DFT results

According to a learned potential, harmonic, on a structure that the potential relaxed and DFT didn't, Pd4Se in Cmcm has a ratio of the lowest phonon gap's upper edge to its lower (1 if there is no gap) by a learned potential of 1, a zero-point energy by a learned potential of 27.7 meV per atom and a vibrational entropy at 298 K by a learned potential of 180.0 J/(mol K). When Pd4Se (P-421c) is measured, the standard entropy is 200.1 J/(mol K) (298.15 K, calorimetry).

At the PET-OMAD-S (machine-learned potential) level, LiPd2Sn in Fm-3m shows a lowest optical phonon at the zone centre (negative if imaginary) of 117.9 cm⁻¹, a mean linear thermal expansion coefficient at 300 K of 15.64 10⁻⁶/K, a mean Grüneisen parameter at 300 K of 2.166, a heat capacity at constant pressure at 300 K of 95.16 J/(mol K) and an entropy at 298.15 K of 140.96 J/(mol K).

At the PBEsol level, Ga2NP in P3m1 shows a lowest optical phonon at the zone centre (negative if imaginary) of 88.93 cm⁻¹, a mean linear thermal expansion coefficient at 300 K of 6.224 10⁻⁶/K, a thermal expansion coefficient across the c axis at 300 K of 7.611 10⁻⁶/K, a thermal expansion coefficient along the c axis at 300 K of 3.450 10⁻⁶/K, a mean Grüneisen parameter at 300 K of 0.934 and a heat capacity at constant pressure at 300 K of 83.16 J/(mol K).

According to PET-MAD, harmonic (on a structure that the potential relaxed and DFT didn't), yttrium monoaluminate (YAlO3) in R-3c has a ratio of the lowest phonon gap's upper edge to its lower (1 if there is no gap) by a learned potential of 1, a zero-point energy by a learned potential of 73.7 meV per atom, a vibrational entropy at 298 K by a learned potential of 87.5 J/(mol K) and a harmonic heat capacity at 298 K by a learned potential of 90.5 J/(mol K). When YAlO3 (Pnma) is measured, the heat capacity is 91.3 J/(mol K) (298 K, quoted from Aggarwal et al.).